InAlP2 in P3m1, +0.8% biaxial strain in the (0001) plane / MACE-MPA-0 (machine-learned potential) / atomic volume 23.8 Å³/atom
Na5AuSb2 in R-3m / HSE06 / calculated energy band gap 0.68 eV
ZrSCl in Pmmn, #59 / r2SCAN / ΔHf -1.96 eV per atom
MoSi2-type Hf2Cu in I4/mmm / PBEsol / basal-plane ρλ 15.10 10⁻¹⁶ Ω m² / product of resistivity and electron mean free path along the c direction 23.52 10⁻¹⁶ Ω m²
copper(I) oxide in Pn-3m, #224, +0.5% uniaxial strain along [001] / PET-OMat-S (machine-learned potential) (remark: without LO-TO splitting) / highest phonon wavenumber at q = 0 (without LO–TO splitting) 620 1/cm; vs measured: unstrained Cu2O (cuprite, Pn-3m): highest zone-centre phonon = 605 cm⁻¹ (single crystal, infrared reflectance with Kramers-Kronig transformation)
RuWMo2 in Fm-3m / r2SCAN / frequency of the lowest Γ-point optical mode (negative values denote imaginary frequencies) -77.37 1/cm
ScGa3O3N2 in P63/mmc, #194 / HSE06 / calculated min. direct gap 3.85 eV / ρ 5.42 g/cm3 / formation energy ΔEcp relative to the most competing phases 52 meV/atom
KTaB2O6 in Ima2 / a learned potential, harmonic, on a structure that the potential relaxed and DFT didn't / MLIP-predicted lowest ω_opt(Γ) (< 0 if imaginary) -100 1/cm / ML-potential frequency of the top Gamma-point phonon excluding the LO shift 1459 1/cm / lowest cell-doubling zone-boundary phonon frequency (MLIP, imaginary modes shown as negative) -102 1/cm / frequency of the most unstable phonon mode with a machine-learned interatomic potential (negative, or 0 if all modes are stable) -102 1/cm / highest phonon frequency from a machine-learned interatomic potential 1594 1/cm